DFT results

In the lab, As2S3 (P21/c) shows a volume of 23.14 Å³/atom (diffraction). When orpiment (arsenic(III) sulfide) is calculated with r²SCAN+rVV10, the mean atomic volume is 23.6 Å^3/atom. We ran PET-MAD-S 1.6 (machine-learned potential) on As2Ga4NP [Amm2] and found that its mean atomic volume is 19.0 Å^3/atom. We ran r²SCAN on Mo4FeB3 [I4/mcm] and found that its mean atomic volume is 11.1 Å^3/atom. We ran GGA-PBEsol on AlMg2Si2 [Immm] (-0.8% uniaxial deformation along [010]) and found that its mean atomic volume is 17.8 Å^3/atom. We ran r²SCAN+U on Fe2Fr2K4O5 [C2/m] and found that its mean atomic volume is 21.6 Å^3/atom. When Ge3Mo2Si [Amm2] is calculated with r²SCAN-L, the mean atomic volume is 14.8 Å^3/atom. When Sc2TaCo2 [Cmmm] is calculated with r²SCAN+rVV10, the mean atomic volume is 16.9 Å^3/atom. When BaCu2SnS4 [P3121] is calculated with r²SCAN, the mean atomic volume is 23.2 Å^3/atom.